Compound; Symmetry; Case; Theory; Remark; Result; experiment
ZrRu(110)/MnO(100) interface; -; -; r²SCAN+rVV10; this method failed a lab check: work of separation; interface separation energy 2.37 J/m²; -
RuIrO4; Cmmm; -; r2SCAN; -; worst-axis resistivity scaling figure of merit ρ0 × λ 31.1 ×10⁻¹⁶ Ω m²; -
beta-yttrium fluoride; -; -; r2SCAN; -; "stiffness coefficient c44 61.4 GPa; stiffness coefficient c55 68.2 GPa; stiffness coefficient c66 62.1 GPa"; -
KLiCrO4; I-4; (100) facet, 13.8 Å thin film; PBEsol; -; γ_surf 0.23 J/m²; -
ThMg2CrC2N2; P6_3/mmc; double counting: fixed, bands: r2scan, kelvin: 600; r²SCAN+DMFT at 600 K with a fixed double counting; -; smaller of the magnetic-ion shares of the valence and conduction band edge states in DMFT, taken as 0 when no gap exists or a wide band sets it 0.00 %; -
Mg3In4Ga; C2/m; -; r2SCAN; -; "Vzz at the Ga nucleus -8.28 ×10²¹ V/m²; asymmetry parameter of the electric field gradient at Ga 0.19; Ga quadrupolar coupling magnitude 34.2 MHz; highest nuclear quadrupole resonance frequency of gallium 17.2 MHz"; -
ScZrCu; I4mm; -; r2SCAN; -; "electron occupation of the 3d subshell per scandium atom 1.9; band center ε_3d − EF of occupied Sc states -1.28 eV; electron occupation of the 4d subshell per zirconium atom 3.2; band center ε_4d − EF of occupied Zr states -1.34 eV; electron occupation of the 3d subshell per copper atom 9.7; band center ε_3d − EF of occupied Cu states -3.26 eV"; -
Zr6FeTe2; P-62m; -; r²SCAN, for the best-conducting or the mean polarisation; above a zero of ε1 at 0.90 eV that is too damped to count; energy of the first plasmon for the polarisation of highest conductivity or averaged over polarisations 17.77 eV; -
La2Al3Ge; P-6m2; -; r2SCAN; -; average imaginary part of the interband relative permittivity (800–2500 nm) 19; -
LaSiP3; P2_1/c; (102) facet, outermost layer La, subsurface P; r2SCAN; -; tensile surface stress τ averaged over in-plane directions 1.4 N/m; -
Ge5SnS5Te; P3m1; -3.6% equibiaxial strain in (0001), other strain components zero; r²SCAN+rVV10; doubtful: it relaxed to a cell whose proportions differ from the given one's by over 8%; lowest q = 0 optical phonon frequency ν_opt (minus sign if imaginary) 15.55 cm^-1; -
BaSrCdSb2; Cmc2_1; -; rev-vdW-DF2; -; effective mass of electrons 0.26 m0; -
Fe5Co6In; Immm; -; r2SCAN; -; heat of formation -0.15 eV atom⁻¹; -
Ga2Al3BAs6; Cm; Zn on the Al site (site 3 of 3), 1 out of 18; HSE06; doubtful: it includes the strain energy of another functional's geometry; substitution energy E_sub 1.28 eV; -
AuSn; Pnma; -; r2SCAN; -; "a-axis plasma energy 7.8 eV; ħω_p,b 8.0 eV; ħω_p,c 7.7 eV"; -
pyroxene-type BiGaO3; -; -; DD-r²SCANH with spin-orbit coupling; -; theoretical E_gap 3.59 eV; -
2H-molybdenum disulfide; P6_3/mmc; Mo vacancy, under the most favorable growth conditions for the defect; r²SCAN+rVV10 with HSE06 band edges; -; "formation energy in the +2 charge state with the Fermi level at the valence band maximum 5.13 eV; formation energy in the +1 charge state with the Fermi level at the valence band maximum 4.93 eV; formation energy in the 0 charge state with the Fermi level at the valence band maximum 4.64 eV; formation energy in the -2 charge state with the Fermi level at the valence band maximum 5.71 eV; formation energy in the -3 charge state with the Fermi level at the valence band maximum 7.17 eV; formation energy in the -4 charge state with the Fermi level at the valence band maximum 9.04 eV"; -
Zr8O3N2; C2/m; -; r2SCAN; -; "plasma frequency 1.76 eV; vF,rms 2.45 ×10⁵ m/s; bulk resistivity × electron mean free path 41.5 ×10⁻¹⁶ Ω m²; minimum plasma frequency 1.51 eV; maximum plasma frequency 2.08 eV; product of resistivity and electron mean free path along the most favourable axis 32.0 ×10⁻¹⁶ Ω m²"; -
Ca2Ti2SnO8; C2/m; ε_[001] = -1.5%, uniaxial; LDA; -; theoretical minimum vertical band gap 3.161 eV; -
Mg2FeH6; Fm-3m; at 300 K; r2SCAN; -; "50% thermal conductivity accumulation frequency at 100 nm grain size 147 cm^-1; 90% thermal conductivity accumulation frequency at 100 nm grain size 301 cm^-1"; -
tellurobismuthite (bismuth telluride); -; -; r²SCANh; -; "elastic stiffness c33 17.6 GPa; elastic stiffness c44 7.9 GPa; elastic stiffness c66 23.6 GPa"; C33 47.7 GPa (280 K, ultrasound), C44 27.38 GPa (single crystal, 300 K, sound velocity), C66 23.35 GPa (single crystal, 300 K, sound velocity)
HfZrTi2S8; P3m1; uniaxial ε_[11-20] = -3%, ε⊥ = 0; MACE-MPA-0+D3(BJ) (machine-learned potential); without LO-TO splitting; maximum zone-center phonon frequency (no LO-TO splitting) 361 cm^-1; -
Y2NiSn3; Cm; -; r2SCAN; -; "Bader volume averaged over Y sites 17.3 Å³; Bader volume averaged over Ni sites 18.5 Å³; Bader volume averaged over Sn sites 28.7 Å³"; -
Al2Se3; Cc; (110) surface, ending in Se over Se and Al and, on the other side, ending in Se over Al and Se; r2SCAN; -; "surface energy averaged over both terminations 0.47 J/m²; average isotropic surface stress (positive = tensile) 0.3 N/m"; -
Ba2CaIn2O6; I4/mmm; -; r2SCAN; -; "Ca quadrupolar coupling magnitude 0.283 MHz; highest nuclear quadrupole resonance frequency of calcium 0.061 MHz; Vzz at the In nucleus 8.67 ×10²¹ V/m²; asymmetry parameter of the electric field gradient at In 0.00; In quadrupolar coupling magnitude 162 MHz; highest nuclear quadrupole resonance frequency of indium 27.0 MHz"; -
lautite (CuAsS); -; Fe on the Cu site, 1 out of 8; WC; -; "density of states N(E) averaged over approximately EF ± 0.4 eV 0.160 states/eV per atom; degree of spin polarisation around EF -43.84 %; net spin magnetisation per cell 2.935 μB; highest spin magnetic moment among all atomic sites 2.633 μB"; -
Rh8Pt2Al; C2/m; -; r2SCAN; -; "Rh-4d N(EF) per eV per Rh atom 1.25; Pt-5d N(EF) per eV per Pt atom 0.90; Al-3p N(EF) per eV per Al atom 0.12"; -
CaZn5Al7; Imm2; -; r2SCAN; -; "G-modulus 20.1 GPa; E 55.5 GPa; Poisson's ratio 0.38; mass density 4.28 g/cm³; bulk modulus under hydrostatic loading 78.3 GPa; elastic anisotropy (universal index) 0.12"; -
zinc orthotitanate; Imma; -; r2SCAN; -; "Pugh's ratio B/G 2.71; P-wave velocity VP 7.03 km s⁻¹; transverse acoustic velocity 3.50 km s⁻¹; average speed of sound 3.92 km s⁻¹; Debye temperature 529 K; minimum lattice thermal conductivity κ_min 1.6 W m-1 K-1"; -
Bi2GeSe4; R3m; holes; HSE06 + spin-orbit coupling; -; "thermopower S with 1e+18 carriers/cm³ at 600 K 30 μV K⁻¹; thermopower S with 1e+19 carriers/cm³ at 600 K 51 μV K⁻¹; thermopower S with 1e+20 carriers/cm³ at 600 K 123 μV K⁻¹; thermopower S with 1e+21 carriers/cm³ at 600 K 45 μV K⁻¹"; -
Ca4GeP4; P4_2/nmc; -; r²SCAN + spin-orbit coupling; The undoped crystal's own electrons and holes change the coefficient by 10 μV/K or more up to 10¹⁹ per cm³ at 600 K and up to 10²⁰ at 900 K, and the second set's often at heavier doping and lower temperature too. Those values, of which some even have their sign reversed, hang on the gap, and on giving electrons and holes the same relaxation time. r2SCAN usually makes a gap too narrow. HSE06 gives these bands a gap of 0.79 eV; "S_undoped(300 K) with DOS scattering -627 μV K⁻¹; S_undoped(600 K) with DOS scattering -360 μV K⁻¹; S_undoped(900 K) with DOS scattering -268 μV K⁻¹"; -
BaSnSb; P4/nmm; -; r²SCAN+rVV10; -; "ε′(633 nm) 2.9; ε2 at 633 nm 8.8"; -